[HSE06] Ge1 Mg1 O3 (space group R3c): calculated smallest direct band-gap energy Eg,dir = 4.71 eV; vs measured: Ge1 Mg1 O3 (Pbca): optical gap 5.68 eV (polycrystal, 295 K, diffuse reflectance)
[r2SCAN] Ge1 Li2 S3 (space group C2/m) (remark: without LO-TO splitting): maximum zone-center phonon frequency (no LO-TO splitting) = 384 cm⁻¹
[HSE06] SrAl2O(BO3)2 (space group R32): magnetic moment = 0.00 Bohr magnetons per atom
[r2SCAN] Cr1 Lu3 Mg2 S8 (space group R-3m): magnetic moment = 0.00 Bohr magnetons per atom
[r2SCAN, on the structure from HSE06] HgInF4 (space group P-1): high-frequency dielectric constant calculated with r2SCAN = 2.56
[PW91] Nb3 W1 (space group P4/mmm): B0 = 201 GPa
[r2SCAN+U] NaAgF2 (space group P63/mmc): mass density = 4.69 g/cc
[PET-OMat] ThAlGeSi (space group Cmcm): isochoric thermal pressure coefficient γV (ML potential, 300 K) = 2.54 MPa/K
[r2SCAN+rVV10] ordered CsI0.75Cl0.25 (space group P4/mmm): bulk modulus of elasticity = 16 GPa, shear modulus of elasticity = 10 GPa, elastic modulus (E) = 24 GPa
[PET-MAD-S 1.6+D3(BJ) (machine-learned potential)] Bi1 Sb1 Se1 Te2, 2D sheet, parallel bilayer, Te-on-Te stacking: interlayer binding energy Eb of the two sheets = 0.191 J/m2
[r2SCAN+rVV10] Ba1 O8 Rb2 Tl2 V2 (space group R-3m): mass density = 5.78 g/cc, E_coh per atom = 5.10 eV/atom
[r2SCAN+D3(BJ)] In3GaN4 (space group P3m1), neutral Ga interstitial, 32-atom cell, from the pure elements (remark: doubtful: it includes the strain energy of another functional's geometry): defect formation energy = 4.60 eV
[r2SCAN+rVV10] C5 Ta4 V1 (space group I4/m): mass density = 12.88 g/cc, formation energy ΔEcp relative to the most competing phases = 22 meV per atom, E_coh per atom = 8.36 eV/atom, density of states at the Fermi energy = 0.34 per eV per atom
[r2SCAN] ScCoIr2B2 (space group Cmmm): mass density = 11.91 g/cc, E_coh per atom = 6.54 eV/atom, density of states at the Fermi energy = 0.24 per eV per atom
[r2SCAN] ScRu (space group Pm-3m), on the lattice of TiRu: DOS near EF (about ±0.2 eV) = 0.608 states/eV per atom, average vF = 7.120 10⁵ m/s, modulus of rigidity (Hill average) = 83.00 GPa, Hill-averaged Young's modulus = 223.5 GPa, c11 = 387.8 GPa, c12 = 169.3 GPa; vs measured: unstrained ScRu (B2, Pm-3m): Young's modulus 155 GPa
[PBEsol] Cu1 Pt1 (space group P-6m2): average vF = 7.246 10⁵ m/s, Drude plasma energy ħω_p averaged over directions = 6.930 eV, basal-plane Drude plasma energy ħω_p = 7.642 eV, c-axis unscreened plasma energy = 5.223 eV, mean ρ0 × λ over crystal directions = 8.032 10⁻¹⁶ Ω m², basal-plane ρλ = 6.840 10⁻¹⁶ Ω m²